First-principles data

InMnGaCl6 (P312) (spins ferromagnetic) was studied in mBEEF, where its average volume per atom equals 28.7 Å³/atom. monoclinic AgCrP2S6 (P2/c) was studied in r2SCAN+rVV10 (remark: not the ground state), where its lattice parameter along the a axis equals 6.761 Å, its lattice parameter b equals 10.56 Å, its c-axis lattice parameter equals 5.914 Å, its calculated density equals 3.389 g cm⁻³, its nearest-neighbor distance averaged over all atoms equals 2.121 Å and its angle between the a and c axes of the conventional cell equals 106.0 °. When AgCrP2S6 (P2/c) is measured, a = 6.745, b = 10.632 Å (powder, X-ray diffraction, on the paper's own axes). Within r2SCAN+rVV10, hexagonal CoTe2 (P63mc) is found to have an average Co Bader charge of 0.09 e and an average Te Bader charge of -0.04 e. amorphous silicon aluminum oxynitride (Si0.75Al0.25O1.532N0.229) was studied in r2SCAN (remark: a learned potential made the glass), where its static dielectric constant equals 5.041. tetragonal ordered Hf0.5Zr0.5IrCoPb (P-4m2) was studied in r2SCAN (remark: doubtful: it relaxed to a cell whose proportions differ from the given one's by over 8%), where its heat of formation equals -0.28 eV/atom. Within r2SCAN, tetragonal YMnFeB2 (I-4m2) is found to have a heat of formation of -0.36 eV/atom. Within r2SCAN+rVV10, an orthorhombic ordered Mg0.8Zn0.2Se(0 1 0) slab (Cmc21) is found to have a surface energy γ of 0.54 J/m2. Within r2SCAN+rVV10, monoclinic PdPtBi6 (C2/m) is found to have a plasma energy ħω_p of 3.44 eV, a v_F,rms of 5.18 ×10⁵ m/s, a ρλ of 23.8 ×10⁻¹⁶ Ω m², a lowest Drude plasma frequency of 3.40 eV, a largest principal plasma frequency of 3.46 eV and a ρλ along the most favorable axis of 23.4 ×10⁻¹⁶ Ω m².